compound, symmetry, case, functional, V/N [Å³/atom], experiment
Ba3Er4O9, "R32, No. 155", -, r2SCAN, 16.5, Ba3Er4O9 (R3): volume 16.76 Å³/atom (diffraction)
CaCdZn3Se5, "Imm2, No. 44", -, r2SCAN+rVV10, 25.7, -
Ta3Mo, "P4/nmm, No. 129", -, LDA, 16.6, -
Cr2GeVSe6, "R3, No. 146", -, r2SCAN, 20.8, -
Ti2Co3IrIn2, "Pn-3m, No. 224", -, PBEsol, 14.1, -
ScInS2, "P6_3/mmc, No. 194", -, PBEsol+D3(BJ)-ATM, 20.6, -
Ti2SiSb3, P-4m2, -, SevenNet-l3i5 (machine-learned potential), 19.9, -
SrPt2Sb2, "I4/mmm, No. 139", -, r2SCAN, 24.1, -
ordered Na0.25Li0.75CaTlSn, "P-43m, No. 215", -, PET-MAD-S 1.6 (machine-learned potential), 25.7, -
PbOsF6, "R-3, No. 148", -, PBEsol, 16.9, -
KF·4H2O, P21/c, -, r2SCAN+rVV10, 10.2, volume 10.71 Å³/atom (diffraction)
Mo3Ge2, "P6_3/mmc, No. 194", -, r2SCAN, 15.7, -
IrTe3, "P2_1/c, No. 14", -, r2SCAN+rVV10, 27.9, -
MoNiRh2, "Pmmn, No. 59", -, r2SCAN, 13.3, -
Ga4SnSb2Te, "I-42m, No. 121", -, HSE06+D3, 28.1, -
CoNi2InSb, "P-6m2, No. 187", -1.5% uniaxial strain along [1-100], MACE-MPA-0 (machine-learned potential), 15.5, -
As2OSeS, "P1, No. 1", -2.4% biaxial strain in the (010) plane, HSE06+D3(BJ), 19.4, -
RaPdBr6, "R-3m, No. 166", -, PBE0-1/3, 32.6, -
AgScZrS4, "Imma, No. 74", -, r2SCAN, 22.1, -
Se4O9, "R-3, No. 148", -2% biaxial strain in the (0001) plane, MACE-MPA-0+D3(BJ) (machine-learned potential), 13.0, -
Sn4Cd5PbSe2Te8, Amm2, -, PET-OMAD-S (machine-learned potential), 28.3, -
NaCoPu2N4, Cmcm, -, r2SCAN, 14.9, -
CaIr2B2, "Fddd, No. 70", -, r2SCAN, 14.7, volume 14.59 Å³/atom (diffraction)
C2H4FNS, P-1, -, SevenNet-0+D3(BJ) (machine-learned potential), 10.2, -